Computed values

Task: estimate the PET-OMat-S (machine-learned potential) result for FeNi₂Ga (P4/mmm).
Answer: formation energy per atom -0.19 eV atom⁻¹

Task: estimate the r2SCAN+D4 result for body-centered cubic Nb.
Answer: longitudinal sound velocity 4.95 km/s, transverse acoustic velocity 1.69 km/s and Debye characteristic temperature 206 K
As measured, Nb (Im-3m) has a longitudinal speed of sound of 5068 m/s, or 5.068 km/s (293 K), a transverse speed of sound of 2100 m/s (bcc) and a Debye temperature of 275 K (compiled low-temperature limit).

Q: What does r2SCAN give for BaPt2ZnIn (I-4m2)?
A: The ωp is 5.19 eV, the vF,rms is 7.23 ×10⁵ m/s, the interconnect figure of merit ρλ is 13.8 ×10⁻¹⁶ Ω m², the minimum plasma frequency is 4.91 eV, the max. plasma freq. is 5.32 eV and the figure of merit ρλ along the optimal transport axis is 12.7 ×10⁻¹⁶ Ω m².

Q: What does r2SCAN give for Ca₅Ga₂Ge (I4/mcm)?
A: The worst-axis ρ0λ is 37.3 ×10⁻¹⁶ Ω m² and the transport spin polarization Pt is 0.0 %.

Task: estimate the r2SCAN result for YScAg₂ (P4/mmm).
Answer: 4d-projected local density of states at the Fermi level per eV per yttrium atom 0.76, 3d-projected local density of states at the Fermi level per eV per scandium atom 0.93 and 4d-projected local density of states at the Fermi level per eV per silver atom 0.057

Task: estimate the r2SCAN result for AgHg₆InSi₄O₄F₂₄(112) surface (P1) (remark: may be polar).
Answer: surface energy 0.55 J m-2

Task: estimate the HSE06 result for the V_{Te} defect in AgTeO₃ (P2₁/m).
Answer: (-3/-4) level relative to the valence band maximum 2.64 eV and (-3/-4) level's depth below the conduction band minimum 0.05 eV

Q: What does r2SCAN+rVV10 and r2SCAN give for K₃InP₂ (Ibam)?
A: The Frohlich constant for electrons is 0.925, the electron polaron stabilization energy is 23 meV, the e⁻ polaron eff. mass is 0.23 m₀, the Fröhlich polaron coupling constant for holes is 2.77, the hole polaron binding energy is 71 meV and the polaron-renormalised hole mass is 3.1 m₀.

Q: What does r2SCAN+rVV10 give for C10H9Br4N3Pt (P21/m)?
A: The average net Bader charge per Pt atom is 0.90 e, the average net Bader charge per C atom is 0.30 e, the average net Bader charge per N atom is -1.28 e, the average net Bader charge per H atom is 0.15 e and the average net Bader charge per Br atom is -0.36 e.

Q: What does r2SCAN+D3(BJ) give for C₄H₆O (C2/c)?
A: The calculated energy gap is 3.89 eV.

Q: What does AIREBO (force field) give for C (Fd-3m) (+1.12% shear strain between [001] and [110])?
A: The lowest Γ-point phonon frequency excluding acoustic modes (imaginary reported as negative) is 1623 cm⁻¹.

Q: What does r2SCAN+rVV10 give for ordered CdSe₀.₂₅S₀.₇₅ (R3m)?
A: The G-modulus is 15.6 GPa, the E-modulus is 43.1 GPa, the Poisson's coefficient ν is 0.38, the density is 5.02 g/cm³, the B is 60.5 GPa and the universal anisotropy factor AU is 1.5.

Task: estimate the r2SCAN+SOC result for BaSrAuSb (F-43m) (remark: The undoped crystal's own electrons and holes change the coefficient by 10 μV/K or more up to 10¹⁹ per cm³ at 900 K, and the second set's often at heavier doping and lower temperature too. Those values hang on the gap, and on giving electrons and holes the same relaxation time. r2SCAN usually makes a gap too narrow. HSE06 gives these bands a gap of 0.85 eV).
Answer: Seebeck coefficient at zero doping and T = 600 K -140 μV K⁻¹ and Seebeck coefficient at zero doping and T = 900 K -56 μV K⁻¹

Q: What does r2SCAN+rVV10 give for Y₄ZrSb₅ (I4/mmm)?
A: The 4d-projected local density of states at the Fermi level per eV per yttrium atom is 0.22, the 4d-projected local density of states at the Fermi level per eV per zirconium atom is 1.00, the 5s-projected local density of states at the Fermi level per eV per antimony atom is 0.003 and the 5p-projected local density of states at the Fermi level per eV per antimony atom is 0.10.

Task: estimate the r2SCAN+rVV10 result for La₄Bi₂AsN₂ (C2/m).
Answer: 400–700 nm absorption cross section per volume of a sphere in water in the small-particle limit 7.7 μm²/μm³ and 700–1350 nm absorption cross section per volume of a sphere in water in the small-particle limit 7.0 μm²/μm³

Task: estimate the r2SCAN+rVV10 with HSE06 band edges result for P6₃/mmc Li₃P(0001) on R3̄c TeO₃(011̄2).
Answer: valence band offset ΔEv (positive if lower in the substrate) 3.04 eV and conduction band offset ΔEc (positive if lower in the substrate) 1.18 eV

Q: What does HSE06 give for CrHCl4 (C2/c)?
A: The size of the largest magnetic moment inside any chromium atomic sphere is 2.76 μB.

Q: What does r2SCAN+rVV10 give for non-crystalline La₀.₅Hf₀.₂Y₀.₁₆Ta₀.₁₄O₁.₇₄ (remark: a learned potential made the glass)?
A: The Cahill-Pohl lower limit to the thermal conductivity at 300 K is 0.77 W m-1 K-1, the high-temperature limit of the Cahill-Pohl minimum thermal conductivity is 0.84 W m-1 K-1, the longitudinal sound velocity is 4.56 km/s and the S-wave velocity is 2.30 km/s.

Task: estimate the PBEsol result for Al4NP2As (Pmm2).
Answer: lowest Γ-point phonon frequency excluding acoustic modes (imaginary reported as negative) 88.19 cm⁻¹

Task: estimate the r2SCAN+D3(BJ)-ATM result for La₂ScAlO₆ (P6̄m2).
Answer: V/N 17.5 Å3/atom

Q: What does r2SCAN give for Lu₂Ti₄O₁₁ (C2/c)?
A: The elastic tensor component C46 is -3.8 GPa.

Q: What does r2SCAN+rVV10 give for the 237Np Mössbauer spectrum of Cs₃LiNp₃S₈ (R3̄m)?
A: The Np isomer shift relative to NpAl₂ is -3 mm/s.

Q: What does LAK give for YbPd₄Pt (Cmmm) (remark: doubtful: it includes the strain energy of another functional's geometry)?
A: The excess enthalpy over a mechanical mixture of P6/mmm YbPt₅ and P6/mmm YbPd₅ is -18.17 meV atom⁻¹.

Q: What does r2SCAN give for the largely disordered Zn₃Ir/Al₂O₃ interface, with 4.5 interfacial O atoms per nm² (remark: a learned potential made the glass)?
A: The vacuum work function of the electrode cleaved from the insulator is 5.015 eV.